Simulation summary

At the r2SCAN+rVV10 with HSE06 band edges level, a Ga-on-Ag antisite in Ga2Ag2TeSe3 [C2] (in the growth that favours it most) (remark: further charges may be stable) shows a defect formation energy at mid-gap of 1.13 eV. At the DFT-r2SCAN level, Sr2In7Ge [P-4m2] shows a spectral width of the hyperbolic regime of 0.00 eV and an interband ε_2 averaged over 800–2500 nm of 30. According to r2SCAN+rVV10, AgZnGaTe3 [Cm] has a principal component of the electric field gradient at the silver site of 2.25 ×10²¹ V/m², an EFG asymmetry parameter η at the Ag site of 0.68, a principal component of the electric field gradient at the zinc site of 1.34 ×10²¹ V/m², an EFG asymmetry parameter η at the Zn site of 0.73, a magnitude of the Zn quadrupole coupling constant of 3.95 MHz and a frequency of the uppermost Zn NQR line of 1.09 MHz. According to r2SCAN+SOC, holes in the valence band of hafnium diarsenide (HfAs2) [Pnma] (remark: The undoped crystal's own electrons and holes change the coefficient by 10 μV/K or more up to 10²⁰ per cm³ at 300 K, up to 10²⁰ at 600 K and up to 10²¹ at 900 K, and the second set's often at heavier doping and lower temperature too. Those values, of which some even have their sign reversed, hang on the overlap, and on giving electrons and holes the same relaxation time. r2SCAN can close a real gap) has a thermopower at 300 K for a doping level of 1e+18 cm⁻³ of -12 μV K⁻¹, a thermopower at 300 K for a doping level of 1e+19 cm⁻³ of -12 μV K⁻¹, a thermopower at 300 K for a doping level of 1e+20 cm⁻³ of -6 μV K⁻¹ and a thermopower at 300 K for a doping level of 1e+21 cm⁻³ of 18 μV K⁻¹. At the DFT-r2SCAN level, Tb4ZrAl15 [R-3m] shows an atomic volume of 18.7 Å^3/atom. According to r2SCAN0, tungsten tetrachloride oxide (WOCl4) [I4] has a cell length a of 8.813 Å and a cell parameter along the c axis of 3.948 Å. Experiment gives WOCl4 (I4) a = 8.48, c = 3.995 Å (crystal structure determination). At the DFT-r2SCAN level, discandium trisulfide (Sc2S3) [Fddd] shows a per-axis rms displacement of Sc atoms from equilibrium at 298 K of 0.086 Å and a per-axis rms displacement of S atoms from equilibrium at 298 K of 0.085 Å. According to r2SCAN+rVV10, MnKAs [P4/nmm] has a maximum sphere-projected spin moment of 4.06 μB. When it is measured, the ordered moment is 4.03 μB (powder, for Mn, 14 K, neutron diffraction). At the DFT-r2SCAN level, Ti6Al2N [P-3m1] shows a net magnetization of 0.00 μB per atom. At the DFT-HSE06 level, RhNd4Br5 [C2/m] (remark: 4f levels left out) shows a computed energy band gap of 0.00 eV. According to r2SCAN+rVV10 and r2SCAN, MoWTe3Se [P-6m2] has a Fröhlich α (holes) of 0.071, a hole polaron stabilization energy of 2.1 meV and an average energy of the polar longitudinal-optic modes of 30 meV. According to r2SCAN+U, KCe(SO4)2 [P-1] has a μ_Ce of 0.96 μB. At the r2SCAN+rVV10 level, Ba2HOBr [P3m1] shows a 11 component of the elastic stiffness tensor in Voigt notation of 61.3 GPa, a 12 component of the elastic stiffness tensor in Voigt notation of 29.9 GPa, a 13 component of the elastic stiffness tensor in Voigt notation of 25.9 GPa, a 33 component of the elastic stiffness tensor in Voigt notation of 64.1 GPa, a 44 component of the elastic stiffness tensor in Voigt notation of 22.3 GPa and a 14 component of the elastic stiffness tensor in Voigt notation of -6.4 GPa. At the r2SCAN+SOC level, SnY2Cl8 [C2/m] shows a SOC-induced valence-band spin splitting of 0.00 meV, a valence-band spin-splitting constant of 0.00 eV Å, a magnitude of the conduction-band spin splitting of 0.00 meV and a spin-splitting parameter α of the conduction band of 0.00 eV Å. At the DFT-PBEsol level, PbSnS2 [C2/m] (remark: without LO-TO splitting) shows a highest Γ-point phonon frequency of 230 cm^-1. According to DFT-r2SCAN, Cu2Au2Sn [P4/mbm] has a number of 3d electrons per copper atom in filled states of 9.8, a band center ε_3d − E_F of occupied Cu states of -2.92 eV, a number of 5d electrons per gold atom in filled states of 9.7, a band center ε_5d − E_F of occupied Au states of -4.77 eV, a number of 5s electrons per tin atom in filled states of 1.7 and a band center ε_5s − E_F of occupied Sn states of -7.30 eV.